DFT results

formula	space group	measured	theory	result
lithium oxide	P4$_{2}$/mnm	Li2O (Fm-3m): Young's modulus = 140 GPa (ceramic), density = 2013 kg/m³ (298 K), bulk modulus = 82 GPa (300 K, from elastic constants by inelastic neutron scattering)	r²SCAN	G-modulus 30.5 GPa; elastic modulus 80.2 GPa; Poisson's ratio 0.31; ρ 1.77 g/cm3; bulk modulus −V(∂P/∂V) 69.5 GPa; universal anisotropy index A^U 28
Sc$_{2}$CBi	R-3m	-	r²SCAN	G-modulus 50.3 GPa; elastic modulus 129 GPa; Poisson's ratio 0.28; ρ 6.84 g/cm3; bulk modulus −V(∂P/∂V) 95.6 GPa; universal anisotropy index A^U 0.61
Pr4InTe3	Pm-3m	-	r2SCAN+rVV10	G-modulus 31 GPa; elastic modulus 80 GPa
Sm2Co3Ga9	Cmcm	-	r²SCAN	G-modulus 73.9 GPa; elastic modulus 184 GPa; Poisson's ratio 0.24; ρ 8.33 g/cm3; bulk modulus −V(∂P/∂V) 118 GPa; universal anisotropy index A^U 0.07
Hf2MnCo3	R-3m	-	r²SCAN	G-modulus 78.4 GPa; elastic modulus 202 GPa; Poisson's ratio 0.29; ρ 11.6 g/cm3; bulk modulus −V(∂P/∂V) 162 GPa; universal anisotropy index A^U 0.49
ErPtF$_{7}$ (erbium platinum fluoride)	P2$_{1}$/c	-	r²SCAN	G-modulus 35.6 GPa; elastic modulus 89.7 GPa; Poisson's ratio 0.26; ρ 6.71 g/cm3; bulk modulus −V(∂P/∂V) 59.3 GPa; universal anisotropy index A^U 2.3
Sc$_{2}$Ti$_{13}$Re$_{4}$Os$_{2}$B$_{18}$	Cmmm	-	GGA-PBEsol	G-modulus 164 GPa; elastic modulus 403 GPa
orthorhombic YTiO$_{3}$	-	-	r2SCAN+U	G-modulus 76 GPa; elastic modulus 202 GPa
Tb-Cu-Al compound TbCuAl	P-62m	-	r²SCAN	G-modulus 42.9 GPa; elastic modulus 111 GPa; Poisson's ratio 0.29; ρ 7.26 g/cm3; bulk modulus −V(∂P/∂V) 88.1 GPa; universal anisotropy index A^U 0.82
CsLiBaP2O7	P21/c	-	r²SCAN	G-modulus 19.3 GPa; elastic modulus 49.3 GPa; Poisson's ratio 0.28; ρ 3.76 g/cm3; bulk modulus −V(∂P/∂V) 36.6 GPa; universal anisotropy index A^U 0.50
Ca-Ir-Al compound CaIrAl$_{2}$	Cmcm	-	r²SCAN	G-modulus 43.2 GPa; elastic modulus 106 GPa; Poisson's ratio 0.22; ρ 5.90 g/cm3; bulk modulus −V(∂P/∂V) 59.4 GPa; universal anisotropy index A^U 0.82
Sc-Mg-Ga compound Sc$_{2}$MgGa	P4/mmm	-	r²SCAN	G-modulus 38.6 GPa; elastic modulus 96.8 GPa; Poisson's ratio 0.25; ρ 3.69 g/cm3; bulk modulus −V(∂P/∂V) 65.0 GPa; universal anisotropy index A^U 2.9